DFT results

We ran r²SCAN on tetragonal intermetallic La4ScMg5 in P4/mmm and found that its bulk modulus is 36 GPa.
We ran PBEsol on Nb4CoIr3Pb4 in P-43m and found that its bulk modulus is 169 GPa.
In the lab, Ti2AlN (P63/mmc) shows a bulk modulus of 169 GPa (MAX phase). When Ti2AlN in P63/mmc is calculated with PBE+D3, the bulk modulus is 169 GPa.
When hexagonal intermetallic Y3PtAu2In3 in P-62m is calculated with r²SCAN, the bulk modulus is 100 GPa.
We ran r2SCAN+U on monoclinic Cu2ZnMnAs2O8 in C2/m and found that its bulk modulus is 130 GPa.
We ran r2SCAN+rVV10 on CsAgSiTe3 in P213 and found that its bulk modulus is 14 GPa.
We ran r²SCAN on tetragonal niobium copper silicide Nb4CuSi in P4/mcc and found that its bulk modulus is 193 GPa.
When monoclinic NaKSb2S4 in C2 is calculated with r2SCAN+rVV10, the bulk modulus is 25 GPa.
We ran r²SCAN on orthorhombic intermetallic Hf3Ir2Zn in Cmmm and found that its bulk modulus is 182 GPa.
When triclinic platinum tin technetium sulfide Pt7Sn8TcS8 in P1 is calculated with r²SCAN, the bulk modulus is 119 GPa.
We ran r²SCAN on tetragonal lanthanum scandium silicide LaScSi in P4/nmm and found that its bulk modulus is 65 GPa.
When Ti2FePt2CuAl2 in P-4m2 is calculated with r²SCAN, the bulk modulus is 178 GPa.
When Cs2Ag3I2Br3 in C2/m is calculated with SevenNet-0 (machine-learned potential), the bulk modulus is 8 GPa.
As measured, Si (Cmcm) has a bulk modulus of 91 GPa (powder, synchrotron X-ray diffraction in a diamond anvil cell). When open-framework silicon (Si24) in Cmcm is calculated with r²SCAN, the bulk modulus is 84 GPa.
When Sc4Pt4BiSb3 in P-43m is calculated with PET-OMAD-S (machine-learned potential), the bulk modulus is 113 GPa.
We ran r²SCAN on BaPdPtSn in R3m and found that its bulk modulus is 66 GPa.